Simulation summary

| formula | space group | system | theory | remark | result | experimental value |
|---|---|---|---|---|---|---|
| tetragonal lanthanum diiodide (LaI2) | No. 139 | - | vdW-DF3-opt2 | - | mean atomic volume 35 Å3/atom | volume 35.81 Å³/atom (diffraction) |
| monoclinic Sn3Ca2O8 | No. 12 | - | r²SCAN | - | net magnetic moment μ 0.0 μ_B/atom | - |
| monoclinic Pu2LaO6 | No. 8 | - | r2SCAN+U | - | total spin magnetization with SOC 6.72 μB per formula unit | - |
| trigonal TiEuSbO6 | No. 149 | - | r²SCAN | - | formation energy relative to the convex hull 24 meV per atom; cohesive energy (E_coh) 5.58 eV atom⁻¹; volumetric mass density 5.97 g/cm³; ΔEf with SOC -2.641 eV atom⁻¹ | - |
| trigonal MgSe2O6F2 | No. 147 | - | r2SCAN+rVV10 | - | mean atomic volume 14 Å3/atom | - |
| rock-salt lanthanum monosulphide(100) surface | No. 225 | LaS-terminated, with LaS beneath | r2SCAN+rVV10 | - | surface energy per unit area 0.8 J m-2 | - |
| monoclinic ordered CaSe0.2S0.8 | No. 12 | - | r²SCAN | - | formation energy relative to the convex hull 6 meV per atom; cohesive energy (E_coh) 4.90 eV atom⁻¹; volumetric mass density 2.86 g/cm³ | - |
| tetragonal GaPd14Cr | No. 123 | - | r²SCAN | - | chromium electric field gradient (Vzz) 1.05 ×10²¹ V/m²; chromium electric field gradient (EFG) asymmetry parameter 0.00; magnitude of the Cr quadrupole coupling constant 3.79 MHz; frequency of the uppermost Cr NQR line 1.90 MHz; gallium electric field gradient (Vzz) -1.05 ×10²¹ V/m²; gallium electric field gradient (EFG) asymmetry parameter 0.00 | - |
| orthorhombic Bi2Sr2O5 | No. 62 | conduction-band electrons | r2SCAN + SOC | - | Seebeck coefficient at 300 K and a carrier concentration of 1e+18 cm⁻³ -595 μV/K; Seebeck coefficient at 300 K and a carrier concentration of 1e+19 cm⁻³ -398 μV/K; Seebeck coefficient at 300 K and a carrier concentration of 1e+20 cm⁻³ -211 μV/K; Seebeck coefficient at 300 K and a carrier concentration of 1e+21 cm⁻³ -56 μV/K | - |
| CuInP2Se6 | P-31c | - | r2SCAN+rVV10 | - | formation energy relative to the convex hull 13 meV per atom; cohesive energy (E_coh) 3.30 eV atom⁻¹; volumetric mass density 5.07 g/cm³ | - |
| amorphous Hf0.85Si0.15O0.96N0.69 | - | - | r2SCAN+rVV10 | a learned potential made the glass | harmonic cV at 500 K 0.320 J/g·K; harmonic cV at 600 K 0.332 J/g·K | - |
| tetragonal GaAgGeO4(110) surface | No. 82 | O-terminated, with AgGa beneath, from the bulk band edges | HSE | - | E_vac − E_CBM 5.1 eV | - |
| Y2AlGe2 | P4/mbm | - | r²SCAN | - | elastic shear modulus 51.0 GPa; elastic modulus (E) 127 GPa; negative ratio of transverse to axial strain 0.24; volumetric mass density 5.51 g/cm³; K 80.5 GPa; elastic anisotropy index Aᵁ 0.90 | - |
| orthorhombic BaSbF5 | No. 57 | - | r²SCAN | - | r.m.s. amplitude of vibration of fluorine parallel to the a axis at 298 K 0.159 Å; u_rms(F) along b at 298 K 0.163 Å; F c-axis RMS displacement at 298 K 0.145 Å | - |
| ScZrRe3Al | P63mc | (10-11) surface | GGA-PBEsol | - | surface energy per unit area 2.8 J m-2 | - |
| Ba4GeBr4 | C2/m | - | r2SCAN+rVV10 | - | electron effective mass along the b axis 0.38 m₀; electron mass 6° off the [10−1] direction 0.55 m₀; electron mass 28° off the [101] direction 1.1 m₀ | - |
| triclinic C6H6ClCuNO3 | No. 2 | - | r2SCAN+rVV10 | - | formation energy relative to the convex hull 192 meV per atom; cohesive energy (E_coh) 4.84 eV atom⁻¹; volumetric mass density 2.20 g/cm³ | - |
| tetragonal Ir4Mn5 | No. 139 | at 6 gigapascals | PBEsol+DMFT | not the ground state | largest local d moment surviving at long times in the paramagnet 1.900 μB; maximum instantaneous local moment of a d shell 2.643 μB; quasiparticle mass renormalisation 2.301 | - |
| tetragonal AuRh4Y5 | No. 123 | - | r²SCAN | - | C11 157 GPa; C12 96.6 GPa; C13 78.7 GPa; C33 176 GPa; C44 36.0 GPa; C66 34.3 GPa | - |
| cubic Hg3PdCs | No. 221 | - | r²SCAN | - | interband contribution to ε2 at 3 eV 3.4; interband contribution to ε2 at 5 eV 4.1 | - |
| monoclinic LiSc(OCN)2(OH)2 | No. 8 | - | HSE | - | static dielectric constant ε0 8 | - |
| rhombohedral Ga6InP4As3 | No. 160 | - | HSE | - | computed Eg (direct) 1.653 eV; harmonic mean of the directional hole effective masses 0.230 m₀ | - |
| monoclinic ordered Cs0.5K0.5FeS2 | No. 5 | - | r2SCAN+rVV10 | - | mean atomic volume 27 Å3/atom | - |
| orthorhombic PbHgP14 | No. 62 | C_P, 4c position, (x, y, z) = (0.09, 0.25, 0.39), growth chemical potentials minimizing the defect's E_form | r2SCAN with HSE06 band edges | further charges may be stable | formation energy at the VBM for charge state 0 2.07 eV; formation energy at the VBM for charge state -1 2.73 eV | - |
| LaCuSe2 | P21/c | at 300 K | r²SCAN | - | 50% thermal conductivity accumulation frequency at 100 nm grain size 38 cm⁻¹; 90% thermal conductivity accumulation frequency at 100 nm grain size 112 cm⁻¹ | - |
| hexagonal GaSc4N2S | No. 187 | - | r²SCAN | - | gallium electric field gradient (Vzz) -18.0 ×10²¹ V/m²; gallium electric field gradient (EFG) asymmetry parameter 0.00; magnitude of the Ga quadrupole coupling constant 74.4 MHz; frequency of the uppermost Ga NQR line 37.2 MHz; nitrogen electric field gradient (Vzz) 0.16 ×10²¹ V/m²; nitrogen electric field gradient (EFG) asymmetry parameter 0.00 | - |
| olivine-type Mg2SiS4 | - | Al_Mg, Wyck. 4a, frac. coords. 0 0 0 | r2SCAN with HSE06 band edges | further charges may be stable | no. of unpaired electrons for defect charge +1 0.00; no. of unpaired electrons for defect charge 0 1 | - |
| monoclinic Cr2AlNaO8 | No. 12 | - | r²SCAN | - | magnitude of the Al quadrupole coupling constant 0.656 MHz; frequency of the uppermost Al NQR line 0.185 MHz; chromium electric field gradient (Vzz) 1.38 ×10²¹ V/m²; chromium electric field gradient (EFG) asymmetry parameter 0.29; magnitude of the Cr quadrupole coupling constant 5.02 MHz; frequency of the uppermost Cr NQR line 2.54 MHz | - |
| Ag4TeSe2 | P1 | - | r²SCAN | - | C24 -2.7 GPa; C25 2.2 GPa; C26 -1.5 GPa; C34 -6.0 GPa; C35 1.6 GPa; C36 5.0 GPa | - |
| triclinic Cu2BaGeSeS3 | No. 1 | - | HSE | - | computed minimum direct band gap 1.60 eV; computed fundamental gap including spin–orbit effects 1.60 eV | - |
| hexagonal AgTmSi(11-21) surface | No. 189 | AgSi-terminated, with Tm beneath | r²SCAN | - | WF 3.9 eV | - |
| monoclinic Ni4Ti2HfAs4 | No. 6 | - | r²SCAN | - | Fermi-level density of states g(EF) in the presence of SOC 0.18 per eV per atom | - |